Simulation summary

At the PET-OMat, anharmonic (SCPH), at 300 K, on a structure that the potential relaxed and DFT didn't level, trigonal La2O2Se (space group No. 164) (temperature: 300) shows a volume at 300 K by SCPH in a learned potential of 21.15 Å³ per atom and a vibrational entropy at 300 K by SCPH in a learned potential of 151.0 J/(mol K). In experiments on it, the volume is 20.44 Å³/atom (diffraction).
According to PET-MAD, anharmonic (SCPH), at 300 K, on a structure that the potential relaxed and DFT didn't, tetragonal Cu3SbS4 (space group No. 121) (temperature: 300) has a volume at 300 K by SCPH in a learned potential of 19.56 Å³ per atom and a vibrational entropy at 300 K by SCPH in a learned potential of 262.4 J/(mol K). Experiment gives it a volume of 19.49 Å³/atom (diffraction) and a standard entropy of 298 J/(mol K) (298 K, EMF).
According to PET-OMAD, anharmonic (SCPH), at 300 K, on a structure that the potential relaxed and DFT didn't, orthorhombic B2SO6 (space group No. 72) (temperature: 300) has a volume at 300 K by SCPH in a learned potential of 9.91 Å³ per atom and a vibrational entropy at 300 K by SCPH in a learned potential of 100.8 J/(mol K).
According to PET-OMat, anharmonic (SCPH), at 300 K, on a structure that the potential relaxed and DFT didn't, orthorhombic La3Si3F2 (space group No. 63) (temperature: 300) has a volume at 300 K by SCPH in a learned potential of 21.28 Å³ per atom and a vibrational entropy at 300 K by SCPH in a learned potential of 252.0 J/(mol K).
According to PET-OMAD, anharmonic (SCPH), at 300 K (on a structure that the potential relaxed and DFT didn't), monoclinic LiGe2SbTe4 (space group No. 8) (temperature: 300) has a volume at 300 K by SCPH in a learned potential of 27.03 Å³ per atom and a vibrational entropy at 300 K by SCPH in a learned potential of 356.0 J/(mol K).
At the PET-MAD, anharmonic (SCPH), at 300 K, on a structure that the potential relaxed and DFT didn't level, TlBaBiSnTe5 (space group Cmc21) (temperature: 300) shows a volume at 300 K by SCPH in a learned potential of 38.18 Å³ per atom and a vibrational entropy at 300 K by SCPH in a learned potential of 474.3 J/(mol K).
At the PET-MAD, anharmonic (SCPH), at 300 K, on a structure that the potential relaxed and DFT didn't level, RaPb2F6 (space group Immm) (temperature: 300) shows a volume at 300 K by SCPH in a learned potential of 19.30 Å³ per atom and a vibrational entropy at 300 K by SCPH in a learned potential of 338.4 J/(mol K).
According to PET-OMAD, anharmonic (SCPH), at 300 K (on a structure that the potential relaxed and DFT didn't), rhombohedral CaLiI3 (space group No. 161) (temperature: 300) has a volume at 300 K by SCPH in a learned potential of 35.14 Å³ per atom and a vibrational entropy at 300 K by SCPH in a learned potential of 236.0 J/(mol K).
At the PET-OMAD, anharmonic (SCPH), at 300 K (on a structure that the potential relaxed and DFT didn't) level, cubic BiNaCs2 (space group No. 216) (temperature: 300) shows a volume at 300 K by SCPH in a learned potential of 42.44 Å³ per atom and a vibrational entropy at 300 K by SCPH in a learned potential of 229.6 J/(mol K).
At the PET-OMat, anharmonic (SCPH), at 300 K, on a structure that the potential relaxed and DFT didn't level, cubic CdNi6MgN2 (space group No. 225) (temperature: 300) shows a volume at 300 K by SCPH in a learned potential of 11.38 Å³ per atom and a vibrational entropy at 300 K by SCPH in a learned potential of 272 J/(mol K).
At the PET-OMAD, anharmonic (SCPH), at 300 K (on a structure that the potential relaxed and DFT didn't) level, orthorhombic Sn4BaTe5 (space group No. 71) (temperature: 300) shows a volume at 300 K by SCPH in a learned potential of 34.15 Å³ per atom and a vibrational entropy at 300 K by SCPH in a learned potential of 519 J/(mol K).
According to PET-OMAD, anharmonic (SCPH), at 300 K, on a structure that the potential relaxed and DFT didn't, Pd2As (space group P-62m) (temperature: 300) has a volume at 300 K by SCPH in a learned potential of 15.25 Å³ per atom and a vibrational entropy at 300 K by SCPH in a learned potential of 118.8 J/(mol K). Experimentally, Pd2As (Cmc21) has a volume of 14.98 Å³/atom (diffraction).
According to PET-OMAD, anharmonic (SCPH), at 300 K, on a structure that the potential relaxed and DFT didn't, RbScSi (space group P4/nmm) (temperature: 300) has a volume at 300 K by SCPH in a learned potential of 31.04 Å³ per atom and a vibrational entropy at 300 K by SCPH in a learned potential of 113.1 J/(mol K).
According to PET-OMat, anharmonic (SCPH), at 300 K (on a structure that the potential relaxed and DFT didn't), monoclinic Ni5Bi2O12 (space group No. 12) (temperature: 300) has a volume at 300 K by SCPH in a learned potential of 11.75 Å³ per atom and a vibrational entropy at 300 K by SCPH in a learned potential of 380 J/(mol K).
At the PET-OMAD, anharmonic (SCPH), at 300 K, on a structure that the potential relaxed and DFT didn't level, SrAlSiH (space group P3m1) (temperature: 300) shows a volume at 300 K by SCPH in a learned potential of 18.73 Å³ per atom and a vibrational entropy at 300 K by SCPH in a learned potential of 91.6 J/(mol K).
At the PET-OMat, anharmonic (SCPH), at 300 K (on a structure that the potential relaxed and DFT didn't) level, KCdI3 (space group Cmcm) (temperature: 300) shows a volume at 300 K by SCPH in a learned potential of 40.76 Å³ per atom and a vibrational entropy at 300 K by SCPH in a learned potential of 279.0 J/(mol K).
At the PET-MAD, anharmonic (SCPH), at 300 K, on a structure that the potential relaxed and DFT didn't level, tetragonal Ga2Zn2La (space group No. 139) (temperature: 300) shows a volume at 300 K by SCPH in a learned potential of 19.58 Å³ per atom and a vibrational entropy at 300 K by SCPH in a learned potential of 200.0 J/(mol K).
At the PET-OMat, anharmonic (SCPH), at 300 K, on a structure that the potential relaxed and DFT didn't level, cubic Rh3ThB (space group No. 221) (temperature: 300) shows a volume at 300 K by SCPH in a learned potential of 15.76 Å³ per atom and a vibrational entropy at 300 K by SCPH in a learned potential of 170.5 J/(mol K).
At the PET-MAD, anharmonic (SCPH), at 300 K, on a structure that the potential relaxed and DFT didn't level, NaInSnO4 (space group Imma) (temperature: 300) shows a volume at 300 K by SCPH in a learned potential of 13.80 Å³ per atom and a vibrational entropy at 300 K by SCPH in a learned potential of 135.8 J/(mol K).
At the PET-MAD, anharmonic (SCPH), at 300 K, on a structure that the potential relaxed and DFT didn't level, tetragonal ScLiRb2Sb2 (space group No. 115) (temperature: 300) shows a volume at 300 K by SCPH in a learned potential of 34.33 Å³ per atom and a vibrational entropy at 300 K by SCPH in a learned potential of 247.8 J/(mol K).
At the PET-MAD, anharmonic (SCPH), at 300 K, on a structure that the potential relaxed and DFT didn't level, hexagonal Al4LaBa (space group No. 191) (temperature: 300) shows a volume at 300 K by SCPH in a learned potential of 28.27 Å³ per atom and a vibrational entropy at 300 K by SCPH in a learned potential of 208.8 J/(mol K).